Calculated properties

Calculations on Al$_{16}$Li$_{6}$Pt$_{7}$ (R$\bar{3}$m, rhombohedral) with r2SCAN meta-GGA yield an E$_{f}$ of -0.78 eV/atom.
With PET-OMAD-S (machine-learned potential), we obtain for CuRh (P4/mmm) a mean atomic volume of 12.5 Å³/atom.
Experimentally, Si2W (I4/mmm) has a work function of 4.7 eV (300 K). Calculations on α-Si$_{2}$W (103) with DFT (PBE) yield a work function Φ of 4.52 eV.
Calculations on Np$_{2}$Pt$_{3}$Si$_{4}$ (P2$_{1}$/c, monoclinic) with r2SCAN meta-GGA (remark: the magnetic order is undecided) yield a maximum atomic magnetic moment μ$_{max}$ of 3.65 μ_B, a volume magnetization μ$_{0M}$ of 0.59 T, an absolute DOS spin polarization at E$_{F}$ of 29 % and an E(lowest non-FM order) − E(FM) of 4 meV per magnetic atom.
With HSE06 with spin-orbit coupling, we obtain for InNa$_{2}$Sb (Fm$\bar{3}$m, cubic) a difference between the minimum direct gap and the fundamental gap (HSE06+SOC) of 0.00 eV.
Calculations on AgAsO$_{5}$Ti (P2$_{1}$/c, monoclinic) with HSE06 hybrid DFT yield a computed direct gap E$_{g}$^dir of 3.54 eV.
Calculations on BPTa$_{2}$ (R$\bar{3}$m, rhombohedral) with AM05 yield an electronic DOS in a window of about ±0.4 eV centered on the Fermi energy of 0.380 states/eV per atom.
Calculations on Fe5Co4Ni (R-3m) with MACE-MPA-0 (machine-learned potential) yield a VRH shear modulus G of 92.12 GPa, an aggregate Young's modulus Y (VRH) of 239.5 GPa, an elastic stiffness constant C$_{11}$ of 355.1 GPa, an elastic stiffness constant C$_{12}$ of 136.7 GPa, an elastic stiffness constant C$_{13}$ of 105.4 GPa and an elastic stiffness constant C$_{33}$ of 389.4 GPa.
With r2SCAN meta-GGA, we obtain for NaMgPO$_{4}$·H$_{2}$O (Pmn2$_{1}$, orthorhombic) an E$_{f}$ of -2.19 eV/atom.
With GFN1-xTB (tight binding), we obtain for 2H-CSi (P6$_{3}$mc, hexagonal) (under an applied pressure of 3 GPa) a lowest Γ-point phonon frequency excluding acoustic modes (imaginary reported as negative) of 231.7 cm^-1.
Experiment gives CaGaSiH (P3m1) a volume of 17.26 Å³/atom (diffraction). With r2SCAN meta-GGA, we obtain for CaGaSiH (P-3m1) a mean atomic volume of 17.1 Å³/atom.
With r2SCAN meta-GGA, we obtain for LiMn2Rh5Sb2 (R3m) a bulk modulus B of 168 GPa.
Calculations on FeSSe (Pmn2$_{1}$, orthorhombic) with DFT (PBEsol) yield a ρ of 6.393 g/cc, a mean nearest-neighbour distance of 2.246 Å, a mean bond length at the S site for 4-fold coordination of 2.278 Å and a mean bond length at the Se site for 4-fold coordination of 2.342 Å.
With DFT (PBEsol), we obtain for ZnSiN2 (R-3m) a total (electronic + ionic) dielectric constant of 42.3.
Measurements on P2O4 (phase not stated) find a density of 2.54 g/cm³ (molecular formula P4O8). With DFT (PBE), we obtain for O$_{2}$P (C2, monoclinic) a ρ of 1.68 g/cc, a ΔE vs. competing phases of 35 meV per atom and an E$_{coh}$ of 5.01 eV/atom.
With PBE+D3(BJ), we obtain for a 2D form of CuO$_{2}$Sn (P4mm, tetragonal) (2-layer stack) (remark: doubtful) a cleaving energy of 0.43 J m⁻².
Experiment gives FeKO2 (Pbca) an ordered moment of 3.91 μB (for Fe, neutron powder diffraction). With r2SCAN meta-GGA, we obtain for FeKO$_{2}$ (R$\bar{3}$m, rhombohedral) a maximum atomic magnetic moment μ$_{max}$ of 3.92 μ_B, a volume magnetization μ$_{0M}$ of 0.00 T and an E(lowest non-FM order) − E(FM) of -24 meV per magnetic atom.
Calculations on Ta2SnSiC4 (P3m1) (3 + 3 superlattice) with DFT (PBEsol) yield an electronic DOS in a window of about ±0.4 eV centered on the Fermi energy of 0.324 states/eV per atom.
With r2SCAN meta-GGA, we obtain for LiN (Immm, orthorhombic) an E$_{f}$ of -0.37 eV/atom.
Calculations on LiLu (Pm$\bar{3}$m, cubic) with PBE+D3(BJ) yield a computed electronic band gap of 0.00 eV.
Calculations on (H3O)AlF4 (C2/m) with r2SCAN meta-GGA yield a high-frequency dielectric constant ε$_{∞}$ (r2SCAN) of 1.90.
Calculations on CGa$_{4}$ (Pm$\bar{3}$m, cubic) with PBEsol+D3(BJ) yield a lowest Γ-point phonon frequency excluding acoustic modes (imaginary reported as negative) of -70.45 cm^-1.
Calculations on a 2D form of Hf$_{2}$S$_{6}$Ti (C2/m, monoclinic) (2-layer stack) with PET-MAD-S 1.6+D3(BJ) (machine-learned potential) yield a cleaving energy of 0.41 J m⁻².
With DFT (PBEsol), we obtain for Cu3Au-type Cu$_{3}$Pd (remark: without LO-TO splitting) a highest phonon wavenumber at q = 0 (without LO–TO splitting) of 253 cm^-1.
Calculations on NaTbW2O8 (P1) with r2SCAN meta-GGA yield a mean atomic volume of 12.7 Å³/atom.
With r2SCAN+rVV10, we obtain for AcNaTl$_{2}$ (Fm$\bar{3}$m, cubic) a rigidity modulus of 13.3 GPa and an E of 35.7 GPa.
With DFT-LDA, we obtain for AlIn$_{2}$P$_{3}$ (Imm2, orthorhombic) an average electron effective mass of 0.11 m_e.
Calculations on AcLa$_{4}$ (R$\bar{3}$m, rhombohedral) with DFT (PBEsol) yield a logarithmic average phonon frequency ω$_{log}$ of 6.4 meV, a clean-limit London penetration depth of 69 nm, a ξ$_{0}$ (clean limit) of 10 nm, a superconducting gap variation over the Fermi surface of 13 % and a λ⟨ω²⟩ of 105 meV².
With r2SCAN meta-GGA, we obtain for Li$_{2}$MgO$_{3}$Pd (Pmmm, orthorhombic) an E$_{f}$ of -1.89 eV/atom.
Measurements on ClKO3 (P21/m) find a highest zone-centre phonon of 982 cm⁻¹ (Raman). With DFT (PBEsol), we obtain for ClKO$_{3}$ phase II (R3m, rhombohedral) (remark: without LO-TO splitting) a highest phonon wavenumber at q = 0 (without LO–TO splitting) of 924 cm^-1.
Calculations on AlBPSb (P3m1, trigonal) with DFT (PBEsol) (remark: doubtful) yield a total (electronic + ionic) dielectric constant of 11.7.
With a learned potential, on a structure that the potential relaxed and DFT didn't, we obtain for B$_{2}$Li$_{3}$Pt$_{3}$ (P$\bar{6}$2m, hexagonal) a MLIP-relaxed volume (no DFT relaxation) of 13.23 Å³/atom, a MLIP formation energy (MLIP-relaxed structure, no DFT relaxation) of -0.330 eV/atom and an energy relative to competing phases from a machine-learning potential, on a geometry optimized with the potential but not with DFT of 162 meV per atom.